Simulation summary

According to r2SCAN, NdOBr in P4/nmm has a 5d orbital population per Nd atom (occupied states) of 1.3, a centre of gravity of the occupied Nd 5d states with respect to the top of the valence band of -2.16 eV, a 2p orbital population per O atom (occupied states) of 4.8, a centre of gravity of the occupied O 2p states with respect to the top of the valence band of -1.61 eV, a 4p orbital population per Br atom (occupied states) of 5.5 and a centre of gravity of the occupied Br 4p states with respect to the top of the valence band of -1.37 eV. According to r2SCAN+U, Ti$_6$TaV$_3$O$_{22}$ in #1 has a calculated minimum direct band gap of 2.04 eV. At the r2SCAN level, CaCoN in #131 (temp. 600 K) shows a median phonon group velocity (heat-carrying modes, minimum-κ direction) of 2.0 km/s and a κ-weighted median phonon lifetime for transport along the least conductive direction of 8.0 ps. According to r2SCAN, Ba$_2$MoO$_5$ in #1 has a Raman shift Δν̃ of the most intense peak of 152 cm^-1, a strongest Raman peak area as % of total spectral area of 13, an absolute Raman scattering efficiency of the strongest line of 150 ×10⁻⁹ per cm per sr, a Raman scattering efficiency integrated over the whole spectrum of 1200 ×10⁻⁹ per cm per sr and an orientationally averaged clamped-ion permittivity of 3.33. At the r2SCAN+rVV10 level, B–Si–P–O glass (19.2 at.% B, 14.8 at.% Si, 2.2 at.% P and 63.8 at.% O) (remark: a learned potential made the glass; the cells have voids) shows a mean Z*_B of 2.27 e, a mean Z*_O of -1.56 e, a mean Z*_P of 3.35 e and a mean Z*_Si of 3.28 e. At the PBEsol+DMFT level, FeCu$_4$S$_4$ in #121 (uniaxial [001] strain of +3%, laterally clamped) shows a largest screened d-shell local moment in the paramagnetic phase of 2.858 μ_B and a largest instantaneous d-shell moment m$_{inst}$ of 3.051 μ_B. At the r2SCAN+rVV10 level, the (110) surface of C14H16CuN6S2 in Cmc21 (ending in H over H (out of H2S), C, 2 H, N, HS (out of H2S) and 2 C) shows a local moment on the copper atoms nearest the surface of 0.66 μ_B. According to SevenNet-l3i5 (machine-learned potential), Ta$_2$Ni$_2$Au in #127 has an arithmetic mean of the Voigt and Reuss shear moduli of 59.53 GPa, a Hill-averaged Young's modulus of 163.2 GPa, an elastic constant C$_{11}$ of 283.4 GPa, an elastic constant C$_{12}$ of 164.7 GPa, an elastic constant C$_{13}$ of 186.3 GPa and an elastic constant C$_{33}$ of 252.3 GPa. According to r2SCAN+rVV10, pyrite-type PdAs$_2$(100)/hexagonal YCuO$_2$(11-22) has a shortest distance across the interface of 1.80 Å and an interface dipole Δ of 1.76 eV. According to r2SCAN, Nb$_2$NiSi$_2$ in #12 has an interband part of Im ε(ω) at a photon energy of 3 eV of 16 and an interband part of Im ε(ω) at a photon energy of 5 eV of 11. According to PBEsol, RbLi₂InF₆ in R-3, No. 148 has a calculated lowest direct band-gap energy E$_{dir}$ of 5.671 eV. At the r2SCAN with HSE06 band edges level, aluminum at the silicon position in BaSrMgSi$_2$O$_7$ in #4 (2a site at x = 0.46, y = 0.2, z = 0.88, growth conditions giving the lowest defect formation energy) shows a formation energy (charge +2, Fermi level at VBM) of 1.28 eV, a formation energy (charge 0, Fermi level at VBM) of 1.81 eV and a formation energy (charge -1, Fermi level at VBM) of 3.81 eV. At the LDA level, ordered In$_{0.5}$Al$_{0.5}$Sb in #160 shows a minimum optical phonon frequency ω$_{min}$ at the Γ point (imaginary modes negative) of 30.01 cm^-1. At the PBEsol level, Hf$_{11}$N$_{12}$ in #164 shows an incompressibility of 257 GPa. At the r2SCAN + SOC level, electrons in K2La2Ti3O10 in I4/mmm shows an absolute Seebeck coefficient S(T = 300 K) at doping level N = 1e+18 cm⁻³ of -470 μV/K, an absolute Seebeck coefficient S(T = 300 K) at doping level N = 1e+19 cm⁻³ of -272 μV/K, an absolute Seebeck coefficient S(T = 300 K) at doping level N = 1e+20 cm⁻³ of -85 μV/K and an absolute Seebeck coefficient S(T = 300 K) at doping level N = 1e+21 cm⁻³ of -32 μV/K. According to r2SCAN, SrCuAl$_3$ in #107 has a shear modulus G of 45.9 GPa, an E of 112 GPa, a Poisson ratio (ν) of 0.22, a density ρ of 3.81 g cm⁻³, a bulk modulus (K) of 67.5 GPa and a universal elastic anisotropy index of 0.47. According to r2SCAN, Cs3(B12H12)I in R-3m has a bulk-to-shear modulus ratio of 1.62, a longitudinal wave velocity of 2.90 km/s, a shear wave velocity of 1.69 km/s, an average elastic wave velocity v$_m$ of 1.88 km/s, a Debye temperature T$_D$ of 230 K and an amorphous limit of the lattice thermal conductivity of 0.60 W/m-K. According to r2SCAN, Nb4NiGa in P4/mcc has an ε$_1$ at 633 nm of -2.5 and an Im(ε) at 633 nm of 30. According to r2SCAN, colusite Cu$_{13}$Ge$_3$MoS$_{16}$ has an incompressibility of 84 GPa. According to r2SCAN, ordered NbW$_{0.2}$Mo$_{0.8}$ in #123 has a Nb 4d partial density of states at the Fermi level per eV per Nb atom of 0.39, a W 5d partial density of states at the Fermi level per eV per W atom of 0.50 and a Mo 4d partial density of states at the Fermi level per eV per Mo atom of 0.52. At the LDA level, the (100) surface of SrCu2SiS4 in I-42m (12.3 Å film) shows a surface electron affinity (EA) of 3.23 eV. At the PBE0 level, carbon at the oxygen position in beta-gallium oxide shows a metastable ε(3+/4+) − E$_v$ of 2.84 eV, a metastable ε(2+/3+) − E$_v$ of 2.58 eV, a metastable ε(+/2+) − E$_v$ of 3.03 eV and a metastable ε(0/+) − E$_v$ of 2.29 eV. At the r2SCAN level, cubic pyrochlore scandium pyrogermanate (gap: HSE06, wavelength: 589, thickness: 500) shows a calculated Kane energy at the minimum direct band gap of 0.14 eV. At the AM05 level, alpha-germanium telluride (+0.75% shear deformation between [0001] and [1-100]) (remark: without LO-TO splitting) shows a highest phonon wavenumber at q = 0 (without LO–TO splitting) of 123 cm^-1. When unstrained GeTe (R3m) is measured, the highest zone-centre phonon is 123 cm⁻¹ (Raman).